Simulation summary

Within r²SCAN+rVV10 with HSE06 band edges, tetragonal InGaP2(100) [zincblende (110)] with a bcc Li(110) overlayer (remark: this method failed a lab check: a barrier's change between two metals on one substrate) is found to have an n-SBH of 0.42 eV and a p-SBH of 1.36 eV.
AsOF (P-1) (4 GPa) was studied in rVV10 (remark: without LO-TO splitting), where its maximum zone-center phonon frequency (no LO-TO splitting) equals 631 cm⁻¹.
Within r²SCAN+rVV10 with HSE06 band edges, Fe on Sr's site in Sr6SeS5 (C2/m) (site 8j at 0.25 0.33 0.75) is found to have a zero-phonon transition energy for electron capture by the q = +1 defect of 2.14 eV, a relaxation energy for electron capture in charge state +1 of 0.63 eV, a mean phonon energy of the q → q − 1 electron-capture transition with q = +1 of 27 meV, a lower-bound estimate of the Huang–Rhys parameter S for electron trapping in charge state +1 of 23.2, a classical electron capture barrier ΔEb (initial charge +1) of 0.90 eV and an emission maximum assuming radiative electron capture by a center of charge +1 of 1.51 eV.
Within DFT (r2SCAN), Y4AgZn3 (R-3m) is found to have an imaginary part of the dielectric constant due to interband transitions at 3 eV of 11 and an imaginary part of the dielectric constant due to interband transitions at 5 eV of 3.7.
Fr2KScF6 (Fm-3m) was studied in DFT (r2SCAN), where its E_hull equals 0.0 meV per atom, its mass per unit volume equals 5.38 g/cm³ and its DFT+SOC formation energy equals -3.561 eV/atom.
Within hybrid DFT (HSE06), Cd3Hg2STe4 (P1) is found to have a mean atomic volume of 33.2 Å^3/atom.
Cu(001) on top of Ti-terminated Ti2AlN(0001) (211 MAX type) was studied in r²SCAN+rVV10, where its ideal work of separation (W_sep) equals 4.54 J/m^2, its work of adhesion Wad (at most 2γ_metal) equals 4.04 J/m^2, its Young–Dupré contact angle equals 0 deg and its interfacial spacing d equals 2.12 Å.
Within DFT (r2SCAN), Sr3Au4Zn2In2 (P-3m1) is found to have a VLT (10 nm film) of 35 %, a spectral width of the indefinite-permittivity range of 0.00 eV and a mean ε2 over 800–2500 nm (interband only, no Drude term) of 29.
Within r²SCAN+SOC, Cd2Sn2SbP3 (C2) (remark: The undoped crystal's own electrons and holes change the coefficient by 10 μV/K or more up to 10¹⁸ per cm³ at 600 K and up to 10¹⁹ at 900 K, and the second set's often at heavier doping and lower temperature too. Those values, of which some even have their sign reversed, hang on the gap, and on giving electrons and holes the same relaxation time. r2SCAN usually makes a gap too narrow. HSE06 gives these bands a gap of 0.79 eV) is found to have an undoped σ/τ along the least conducting axis at room temperature of 0.00015 ×10¹⁸ per Ω m s, an undoped σ/τ along the least conducting axis at 600 K of 0.033 ×10¹⁸ per Ω m s and an undoped σ/τ along the least conducting axis at 900 K of 0.26 ×10¹⁸ per Ω m s.
Within r²SCAN+rVV10, K2ReI2Br4 (C2/m) is found to have an effective mass of holes in the b direction of 1.5 m0, a hole effective mass mh* at 2° from [001] of 1.9 m0 and a hole eff. mass (2° from bc-plane normal) of 10 m0.
Na2LiBi (P6_3/mmc) was studied in DFT-PBEsol, where its mean atomic volume equals 26.9 Å^3/atom.
Within r²SCAN+U, Mo3O5 (P-1) is found to have a calculated VBM–CBM gap of 1.13 eV.
Ti2ZrC (P63/mmc) was studied in hybrid DFT (HSE06), where its c33 equals 223.0 GPa, its c44 equals 48.67 GPa, its isotropic Poisson ratio (VRH) equals 0.275, its aggregate compressional wave velocity VP equals 6.567 km/s, its shear sound speed (polycrystalline) equals 3.660 km/s and its Debye temperature derived from elastic moduli equals 487.1 K.
Within DFT (r2SCAN), PdSbS (Pca2_1) is found to have a plasma energy ħω_p of 3.02 eV, a root mean square (RMS) electron velocity on the Fermi surface of 3.61 ×10⁵ m/s, an electrical resistivity times electron MFP of 22.3 ×10⁻¹⁶ Ω m², a smallest principal plasma frequency of 2.64 eV, a Drude plasma energy (maximum over directions) of 3.53 eV and a resistivity scaling figure of merit ρλ for the best axis of 16.9 ×10⁻¹⁶ Ω m².
Within DFT (r2SCAN), Zr2Te (30-32) (P-62m) is found to have a surface energy of 0.94 J/m^2.
Within hybrid DFT (HSE06), C12H10Br2N2Zn (P-1) is found to have a calculated minimum direct band gap of 3.26 eV and a calculated band gap including spin-orbit coupling of 3.25 eV.
Within r²SCAN+rVV10, CsPbSbBr6 (P312) is found to have an E_hull of 73 meV per atom, an energy of cohesion of 2.81 eV/atom, a mass per unit volume of 4.18 g/cm³ and a DFT+SOC formation energy of -1.039 eV/atom.
Within r²SCAN+U, GeV2O4F2 (010) (Pnma) (outermost layer F, subsurface VO) is found to have an atom-projected moment m of the V atoms closest to the surface of 1.39 μB.
Within DFT (r2SCAN), Ti4CoNiAl5 (Pm) (under biaxial strain of -3% in the (010) plane) is found to have a DOS within ~0.4 eV of EF of 0.536 states/eV per atom, an E_strain of 22.73 meV per atom and an average in-plane stress (tensile positive) of -8.059 GPa.
Within r²SCAN+rVV10, K2NpGeTe4 (P2/m) is found to have an energy separation to the next valence band of the same spin of 0.02 eV.
Within mBEEF, iridium oxide (Pa-3) is found to have a mean atomic volume of 9.6 Å^3/atom. Experimentally, IrO2 (P42/mnm) has a volume of 10.68 Å³/atom (diffraction).
Al2CS (P-4m2) was studied in DFT (LDA), where its calculated smallest direct gap equals 1.348 eV.
La2ScIr4As3 (P-4m2) was studied in DFT (r2SCAN), where its wavelength of the dip in R(λ) equals 550 nm and its reflectance at the dip equals 42 %.
NH4PO3 (P2_12_12_1) was studied in r²SCAN+rVV10, where its E_hull equals 0.0 meV per atom, its energy of cohesion equals 4.25 eV/atom and its mass per unit volume equals 2.01 g/cm³. Measurements on NH4PO3 (monoclinic) find a density of 2.21 g/cm³.
Within DFT (r2SCAN), MgAg4Ga2 (I4/mmm) is found to have a principal EFG component Vzz at the Mg site of 0.26 ×10²¹ V/m², a (Vxx − Vyy)/Vzz at the Mg site of 0.04, a magnitude of the Mg quadrupole coupling constant of 1.25 MHz, a maximum magnesium nuclear quadrupole resonance (NQR) frequency of 0.373 MHz, a principal EFG component Vzz at the Ag site of 5.35 ×10²¹ V/m² and a (Vxx − Vyy)/Vzz at the Ag site of 0.06.
amorphous Se0.68Ge0.16As0.09P0.07 was studied in r²SCAN+rVV10 (remark: a learned potential made the glass), where its average Born effective charge of As equals 1.71 e, its average Born effective charge of Ge equals 2.43 e, its average Born effective charge of P equals 1.46 e and its average Born effective charge of Se equals -0.95 e.
Ti3CuO (Cmcm) was studied in DFT (r2SCAN), where its a-axis plasma energy equals 4.0 eV, its ħω_p,b equals 1.8 eV and its c-axis plasma frequency equals 2.2 eV.
Within DFT (r2SCAN), Ti10Ga6N (P-31m) is found to have an average vibrational frequency of the titanium atoms of 218 cm⁻¹, an average vibrational frequency of the gallium atoms of 176 cm⁻¹ and an average vibrational frequency of the nitrogen atoms of 443 cm⁻¹.
Cs3OF (P2_1/m) was studied in r²SCAN+SOC, where its r2SCAN band gap with spin-orbit coupling equals 1.91 eV.
MnNi6As (P4/mmm) was studied in DFT (r2SCAN), where its CIELAB lightness equals 84, its CIE 1976 a* coordinate equals -3, its b* equals 6 and its CIELAB chroma C* equals 7.
Within CHGNet 0.3.0 (machine-learned potential), CeFeGe3 (I4mm) is found to have a mean atomic volume of 18.2 Å^3/atom.
Within hybrid DFT (HSE06), CdRe2O8 (P-3m1) (carriers: holes) is found to have a smallest principal hole effective mass (HSE06) of 3.93 m0, a HSE06 hole effective mass along the heaviest direction of 4.18 m0, an assured HSE06 hole DOS effective mass of 9.73 m0, a hole Fermi surface complexity factor (HSE06) of 6.0, an assured Nv*K* for holes (HSE06) of 4.2 and a smallest HSE06 direct gap between the top two valence bands near the band edge of 0.00 eV.